Simulation summary

| Compound | Space group | System | Method | Remark | Result | measured |
|---|---|---|---|---|---|---|
| tetragonal RhBa2H5 | I4mm | - | r2SCAN + SOC | - | r2SCAN gap with SOC 0.52 eV | - |
| orthorhombic SnPOF7 | Pbca | point defect Pb_Sn | the study of a defect (r2SCAN+rVV10, along one configuration coordinate) | - | FWHM of the defect emission band at 300 K 0.84 eV; Huang-Rhys factor of the defect 51.1 | - |
| orthorhombic AlMnTi | Amm2 | - | DFT-r2SCAN | - | formation energy per atom -0.30 eV per atom | - |
| monoclinic PdCa2As | P2_1/m | - | DFT-r2SCAN | - | reflectance at 450 nm 40 %; reflectance at 550 nm 45 %; reflectance at 633 nm 40 %; reflectance at 650 nm 40 % | - |
| monoclinic Ca2SrBaSe4 | P2/m | - | r2SCAN+rVV10 | - | elastic modulus c46 10.8 GPa | - |
| monoclinic TiMnTe2 | C2/m | - | r2SCAN+rVV10 | - | ρ 6.27 g/cc; decomposition energy (negative if stable) 29 meV per atom; cohesive energy 4.02 eV per atom; D(EF) 0.31 per eV per atom | - |
| rhombohedral NbHSe2 | R3m | - | r2SCAN+rVV10 | - | m*_DOS (electrons) 2.1 mₑ; conduction band effective density of states Nc at 300 K 7.7e+19 cm⁻³; ΔE to next CB 0.78 eV; hole effective mass 1.1 mₑ; hole DOS mass mdh 2.7 mₑ; effective valence band density of states (300 K) 1.1e+20 cm⁻³ | - |
| tetragonal Mg4YS5 | I4/mmm | - | DFT-r2SCAN | - | modulus of rigidity (G) 44.5 GPa; elastic modulus (E) 112 GPa; Poisson ratio 0.26; ρ 3.09 g/cc; bulk modulus 79.2 GPa; Ranganathan–Ostoja-Starzewski anisotropy index 0.78 | - |
| Mn2Al4GaGe | P-3m1 | 2 + 2 superlattice | PBEsol+DMFT | - | max. long-lived d moment (PM state) 0.992 Bohr magnetons; largest instantaneous d-shell magnetic moment 2.102 Bohr magnetons; quasiparticle mass renormalization 1.723 | - |
| rhombohedral CuPt2Ca4 | R-3m | - | DFT-r2SCAN | - | CIELAB lightness L* 80; CIELAB a* -4; b* value 7; CIELAB chroma 8 | - |
| (110)-oriented orthorhombic CeCsSiS4 surface | Pnma | terminated by S (out of 3 S), with Cs, 2 S (out of 3 S), Si, CeS, CeS, Si and 3 S beneath, from the bulk band edges | r2SCAN+rVV10 | - | surface ionization energy 4.05 eV | - |
| Mg2Cu | Fddd | neutral Mg vacancy (site 1 of 2), 36-atom cell, Cu-rich | DFT-PBEsol | - | formation enthalpy 1.24 eV | - |
| rhombohedral MnCuTeS | R3m | at a temperature of 300 K | DFT-r2SCAN | - | cubic anharmonicity of the forces at classical thermal amplitudes as a percentage of the harmonic term 27; percentage contribution of four-phonon processes to the scattering of heat-carrying phonons 25; wave-like tunneling share of κL in percent 1 | - |
| Na2H2Te | C2/c | - | DFT-r2SCAN | - | first-neighbor distance r(H–H) 0.75 Å; shortest Na–H distance 2.98 Å; shortest Na–Te distance 3.18 Å | - |
| rhombohedral AlZn | R-3m | - | DFT-r2SCAN | - | product of resistivity and electron mean free path along the least favourable axis 6.58 ×10⁻¹⁶ Ω m² | - |
| PuSn2 | I41/amd | - | DFT-r2SCAN | - | plutonium 6d density of states at the Fermi energy per eV per plutonium atom 0.31; plutonium 5f density of states at the Fermi energy per eV per plutonium atom 1.93; tin 5s density of states at the Fermi energy per eV per tin atom 0.036; tin 5p density of states at the Fermi energy per eV per tin atom 0.24 | - |
| Ga2PSb | P3m1 | - | DFT (LDA) | - | electronic DOS in a window of about ±0.2 eV centered on the Fermi energy 0.057 states/eV per atom | - |
| Fr4Pd(PO4)2 | P-1 | - | DFT-r2SCAN | - | energy above the hull (EAH) 0.0 meV per atom; ρ 5.87 g/cc; energy of formation including the spin-orbit interaction -2.134 eV per atom | - |
| tetragonal GaPd3La2As4 | P-4m2 | - | DFT-r2SCAN | - | product of resistivity and electron mean free path along the least favourable axis 43.0 ×10⁻¹⁶ Ω m² | - |
| orthorhombic ZnRuNiGe | Pmmm | - | DFT-r2SCAN | - | occupation n_4s per Ge atom 1.4; barycentre of the filled part of the Ge 4s band referenced to the Fermi energy -10.28 eV; occupation n_4p per Ge atom 3.0; barycentre of the filled part of the Ge 4p band referenced to the Fermi energy -5.12 eV | - |
| R-3c AlF3(01-12)/I-42d CuBS2(101) | - | - | r2SCAN+rVV10 with HSE06 band edges | - | barrier height for holes going from AlF3 to CuBS2 -6.98 eV; barrier height for electrons going from CuBS2 to AlF3 1.03 eV | - |
| CaWO4 | I41/a | - | DFT-r2SCAN | - | formation energy per atom -2.88 eV per atom | formation enthalpy -1645 kJ/mol (298 K, Barin's thermochemical tables) |
| hexagonal YBr3 | P6_3/m | using the CeBr3 cell parameters | DFT (LDA) | doubtful | orientationally averaged effective hole mass (harmonic average) 1.836 mₑ | - |
| rhombohedral NbS2 | R-3m | - | optB88-vdW | doubtful: it includes the strain energy of another functional's geometry | formation energy per atom -1.21 eV per atom | NbS2 (phase not stated): formation enthalpy -356 kJ/mol (298.15 K) |
| orthorhombic ZnAg2GeS4 | Pmn2_1 | - | r2SCAN + SOC | The undoped crystal's own electrons and holes change the coefficient by 10 μV/K or more up to 10¹⁸ per cm³ at 900 K, and the second set's often at heavier doping and lower temperature too. Those values hang on the gap, and on giving electrons and holes the same relaxation time. r2SCAN usually makes a gap too narrow. HSE06 gives these bands a gap of 1.89 eV | intrinsic Seebeck coefficient along the a axis at 900 K -305 μV/K; Sb (undoped, 900 K) -614 μV/K; undoped c-axis Seebeck coefficient at 900 K -605 μV/K | - |
| monoclinic IrSb2 | P2_1/c | point defect H_i, optimal growth conditions for forming the defect | r2SCAN with HSE06 band edges | further charges may be stable | E_form (EF at midgap) 1.41 eV | - |
| rhombohedral AgFeCa2O6 | R-3 | - | DFT-HSE06 | doubtful: it includes the strain energy of another functional's geometry | formation energy per atom -1.43 eV per atom | - |
| trigonal Pd2SrRaO6 | P3m1 | - | r2SCAN+D3(BJ) | doubtful: the cell and its end members may not have kept one structure | energy relative to the composition-weighted average of RaPdO3 and SrPdO3 in their P63mc forms 18.78 meV per atom | - |
| orthorhombic GaNiLa2Si2 | Imm2 | - | DFT-r2SCAN | - | average volume per atom 21.5 Å³/atom | - |
| spinel Al2HgSe4 | - | - | DFT-r2SCAN | - | energy offset between the first and second valence bands 0.00 eV | - |
| Ag2ScInS4 | I-4 | - | r2SCAN+rVV10 | - | calculated band gap Eg 1.90 eV | - |
| rhombohedral TiMn3Ba4O12 | R-3m | - | r2SCAN+U | - | Ti-site Vzz 1.16 ×10²¹ V/m²; η of the EFG at Ti 0.00; Ti quadrupolar coupling constant CQ (absolute value) 6.96 MHz; highest-frequency Ti NQR line 1.49 MHz | - |